First-principles data

According to DFT-PBEsol, rhombohedral ScAl2GaN4 in #166 has a calculated band gap of 1.23 eV. According to DFT-HSE06, trigonal K2PdC2 in #164 has a calculated band gap of 2.29 eV. When it is measured, the optical gap is 2.55 eV (at the absorption edge's inflection point, at an unstated temperature, by diffuse reflectance, on a powder).